{"formula": "La2Pd3PtSn2", "sg": "P3m1", "xc": "r2SCAN meta-GGA", "lanthanum 5d occupation number per atom": 2.0, "occupied La 5d band centre relative to EF [eV]": -2.64, "lanthanum 4f occupation number per atom": 0.2, "occupied La 4f band centre relative to EF [eV]": -2.23, "palladium 4d occupation number per atom": 9.3, "occupied Pd 4d band centre relative to EF [eV]": -3.20}
{"formula": "ScAsS", "sg": "Pnma", "case": "(101) slab", "xc": "r2SCAN meta-GGA", "surface energy [J m-2]": 0.92}
{"formula": "C16 Zr2Ni", "sg": "I4/mcm", "xc": "rev-vdW-DF2", "formation energy per atom [eV atom⁻¹]": -0.36, "measured": "formation enthalpy = -93.61 kJ/mol (298 K, direct synthesis calorimetry)"}
{"formula": "HfPo", "sg": "Fm-3m", "case": "(001) slab, 8.9 Å thick film", "xc": "GAM", "remark": "doubtful", "electronic DOS in a window of about ±0.2 eV centered on the Fermi energy [states/eV per atom]": 1.380}